Computed values

According to DFT-PBEsol, Mg2Ge in P4/nmm has a 300 K lattice-scattering resistivity in the basal plane of 25.39 μΩ·cm, a c-axis ρe-ph at 300 K of 63.16 μΩ·cm, an EPC constant λ of 0.558 and an electron MFP at 300 K of 6.330 nm. According to DFT (r2SCAN), Dy1 Tl1 in Pm-3m has an interband ε2 at 0.5 eV of 18, an interband ε2 at 0.75 eV of 34, an interband ε2 at 1 eV of 48, an interband ε2 at 1.25 eV of 40, an interband ε2 at 1.5 eV of 30 and an interband ε2 at 2 eV of 25. At the r2SCAN+rVV10 with HSE06 band edges level, Ni2Si(100) [Pnma]/Li3As(10-10) [P63/mmc], lattice match 3 (remark: this method failed a lab check: a barrier's change between two metals on one substrate) shows an n-type SBH of 0.0969 eV and a p-type SBH of 0.985 eV. According to DFT (r2SCAN), Ir2 Sn1 Zr2 in P4/mbm has a λ_dip (reflectance) of 460 nm and a R at the reflectance dip of 49 %. At the r2SCAN+rVV10 level, C4H4IN3 in Cmce shows a volume per atom of 11.9 Å3/atom. As measured, it has a volume of 12.66 Å³/atom (295 K, diffraction). At the DFT (r2SCAN) level, Cd4 Te5 Zn1 in R3m shows a no of 2.755 and a refractive index for light polarized along the c axis of 2.763. According to r2SCAN+U, O8 Ti1 V3 in Cc has an elastic stiffness C44 of 60.6 GPa, an elastic stiffness C55 of 74.1 GPa, an elastic stiffness C66 of 52.5 GPa, an elastic stiffness C15 of 12.0 GPa, an elastic stiffness C25 of 7.3 GPa and an elastic stiffness C35 of -2.4 GPa. According to r2SCAN+U, Mg14 Ni1 O16 V1 in P4/mmm has an average on-site IFC (Mg) of 189 N/m, an average on-site IFC (Ni) of 207 N/m, an average on-site IFC (V) of 297 N/m and an average on-site IFC (O) of 199 N/m. According to DFT (r2SCAN), Rh2 Sn3 Zr3 in P-62m has a principal EFG component Vzz at the Sn site of -10.5 ×10²¹ V/m² and a quadrupole asymmetry parameter for tin of 0.34. At the r2SCAN+rVV10 level, Ba7SnBi2O2 in I4/mmm shows a shear modulus of 23.4 GPa, a Young's modulus of 58.3 GPa, a lateral contraction ratio ν of 0.25, a mass density of 6.07 g/cm3, a bulk modulus B of 38.2 GPa and a universal anisotropy index (5G_V/GR + KV/KR − 6) of 0.07. According to r2SCAN with HSE06 band edges, a Cs vacancy (VCs) in B2 Cs1 Nb1 O6 in Pmn21 (in the growth that favours it most) (remark: further charges may be stable) has a defect formation energy with EF halfway between the VBM and CBM of 0.94 eV. At the r2SCAN+rVV10 level, a Pt2 Se3(0001) slab in R-3m shows a specific surface energy of 0.22 J/m^2.